KNaLuF5 (C2/m)
functional: r2SCAN+rVV10
remark: without LO-TO splitting
top zone-centre optical mode: 489 cm⁻¹

YScAlN3 (P3m1)
functional: PET-OMAD-S (machine-learned potential)
remark: without LO-TO splitting
top zone-centre optical mode: 675 cm⁻¹

AgCuAl2 (Fm-3m)
functional: PBEsol
remark: without LO-TO splitting
top zone-centre optical mode: 239 cm⁻¹

ZrTi3Se8 (C222)
functional: GFN1-xTB (tight binding)
remark: without LO-TO splitting
top zone-centre optical mode: 260 cm⁻¹

ZrWC$_2$ (P$\bar{6}$m2)
functional: PET-OMat-S (machine-learned potential)
remark: without LO-TO splitting
top zone-centre optical mode: 728 cm⁻¹

TaW$_3$ (Pm$\bar{3}$m), cell parameters taken from TaCo$_3$
functional: r2SCAN
remark: without LO-TO splitting
top zone-centre optical mode: 360 cm⁻¹

K2OSeCl4 (P4mm)
functional: r2SCAN
remark: without LO-TO splitting
top zone-centre optical mode: 939 cm⁻¹

rocksalt CaSe (Fm$\bar{3}$m)
functional: PBEsol
remark: without LO-TO splitting
top zone-centre optical mode: 182 cm⁻¹
experimental value: highest zone-centre phonon = 168 cm⁻¹ (single crystal, infrared reflection)

NbRuNiSi$_2$ (I$\bar{4}$m2)
functional: PET-OMAD-S (machine-learned potential)
remark: without LO-TO splitting
top zone-centre optical mode: 553 cm⁻¹

LiPd$_2$Sn (Fm$\bar{3}$m)
functional: PBEsol
remark: without LO-TO splitting
top zone-centre optical mode: 360 cm⁻¹

NaNCSe (R3m)
functional: PBEsol
remark: without LO-TO splitting
top zone-centre optical mode: 2045 cm⁻¹
experimental value: NaNCSe (Pnma): highest zone-centre phonon = 2101 cm⁻¹ (powder, Raman)

cuprite Cu$_2$O, under uniaxial strain of +0.5% in the [001] direction
functional: PET-OMat-S (machine-learned potential)
remark: without LO-TO splitting
top zone-centre optical mode: 620 cm⁻¹
experimental value: unstrained Cu2O (cuprite, Pn-3m): highest zone-centre phonon = 605 cm⁻¹ (single crystal, infrared reflectance with Kramers-Kronig transformation)

Na$_2$Be$_3$Al$_2$F$_{14}$ (P$\bar{1}$)
functional: r2SCAN+rVV10
remark: without LO-TO splitting
top zone-centre optical mode: 955 cm⁻¹

Al2Ti (Immm)
functional: PBEsol
remark: without LO-TO splitting
top zone-centre optical mode: 318 cm⁻¹

AlB2-type TiB$_2$, under uniaxial strain of +1.2% in the [1$\bar{1}$00] direction
functional: PET-MAD-S 1.6 (machine-learned potential)
remark: without LO-TO splitting
top zone-centre optical mode: 805 cm⁻¹

NaTl-type LiGa
functional: PET-OMAD-S (machine-learned potential)
remark: without LO-TO splitting
top zone-centre optical mode: 355 cm⁻¹